{"compound": "Ag2POF5", "space_group": "Imm2", "method": "r²SCAN", "remark": "without LO-TO splitting", "highest-frequency Γ mode without LO–TO splitting [1/cm]": 948}
{"compound": "ZnSe", "system": "2 GPa", "measured": "ZnSe (zinc blende, F-43m) at ambient pressure: highest zone-centre phonon = 205 cm⁻¹ (powder, 300 K, Raman scattering)", "method": "LDA", "remark": "without LO-TO splitting", "highest-frequency Γ mode without LO–TO splitting [1/cm]": 229}
{"compound": "TaW2Ga", "space_group": "P4/mmm", "method": "HSE", "remark": "without LO-TO splitting", "highest-frequency Γ mode without LO–TO splitting [1/cm]": 237}
{"compound": "chalcopyrite InLiSe2", "method": "r²SCAN+rVV10", "remark": "without LO-TO splitting", "highest-frequency Γ mode without LO–TO splitting [1/cm]": 359}
{"compound": "Ba3WO6", "space_group": "Fm-3m", "method": "r²SCAN", "remark": "has imaginary modes; without LO-TO splitting", "highest-frequency Γ mode without LO–TO splitting [1/cm]": 850}
{"compound": "Cu6ZnSi", "space_group": "P-6m2", "method": "PET-MAD-S 1.6 (machine-learned potential)", "remark": "without LO-TO splitting", "highest-frequency Γ mode without LO–TO splitting [1/cm]": 277}
{"compound": "LaAgO", "space_group": "P4/nmm", "method": "r²SCAN", "remark": "without LO-TO splitting", "highest-frequency Γ mode without LO–TO splitting [1/cm]": 439}
{"compound": "PdTeSe", "space_group": "P21/c", "method": "rVV10", "remark": "without LO-TO splitting", "highest-frequency Γ mode without LO–TO splitting [1/cm]": 186}